Simulation summary

crystal & symmetry & case & method & result & experiment \\
\hline
NiPtCu$_2$ & #139 & - & PBEsol & ΔE$_f$ -0.1 eV/atom & - \\
LaNb$_4$O$_6$ & #123 & - & r2SCAN & magnetization M 0.0 μB per atom & - \\
fluorite-type CoSi$_2$ & - & under 20 GPa pressure & vdW-DF-cx & average volume per atom 12 Å^3/atom & CoSi2 (Fm-3m) at ambient pressure: volume 12.87 Å³/atom (diffraction) \\
HfH & #166 & - & PBEsol & ΔE$_f$ -0.4 eV/atom & - \\
TiSnS4 & P2/m & sheet, 2 layers & r2SCAN+rVV10 & cleavage energy E$_{cl}$ 0.3 J m⁻² & - \\
AgAu2Sn3Sb3 & R3m & - & r2SCAN & ΔE$_f$ 0.0 eV/atom & - \\
rock-salt SrSe & - & uniaxial strain ε = -0.75% along [001] & PBEsol & ν (Hill average) 0.238; longitudinal wave velocity of the polycrystalline aggregate 4.289 km/s; polycrystalline shear wave velocity 2.514 km/s; θ$_D$ from the mean sound velocity 268.4 K & - \\
NaLa(CO3)2 & Pmc21 & - & r2SCAN & bulk modulus K 39 GPa & - \\
Mg$_2$Cr$_4$SeS$_7$ & #160 & transition: Curie & r2SCAN fit to orders & Curie–Weiss temperature Θ$_{CW}$ from exchange parameters fitted to magnetic orderings 198 K; magnon bandwidth from energy mapping 56 meV; spin-wave stiffness D from energy mapping 28 meV Å² & - \\
CdZn$_2$Se$_3$ & #119 & - & PET-OMAD-S (machine-learned potential) & ΔE$_f$ -0.6 eV/atom & - \\
Pb6SiO8 & F-43m & - & DD-r2SCANH with spin-orbit coupling & computed E$_g$ 3.7 eV & - \\
L21 HfNi$_2$Al & - & - & LDA & average volume per atom 13 Å^3/atom & - \\